Crystal & Space group & System & Functional & Remark & Result & experiment \\
\hline
painite (CaAl9ZrO15(BO3)) & - & - & r²SCAN & - & mean atomic volume 9.3 Å3/atom & CaAl9ZrO15(BO3) (P63): volume 9.29 Å³/atom (diffraction) \\
cubic MgZn7Se8 & F-43m & Zr_Mg & DD-RSH-CAM & further charges may be stable & ZPL position for hole capture by a center of charge +1 1.62 eV; dFC (hole capture, initial charge state +1) 0.28 eV; mean phonon energy Eph for capture of a hole by the +1 charge state 29 meV; lower bound on the HR factor for hole capture at charge +1 9.8; classical barrier height Eb for nonradiative h⁺ capture at q = +1 1.58 eV; peak emission energy Eem for hole capture at charge +1 (if radiative) 1.34 eV & - \\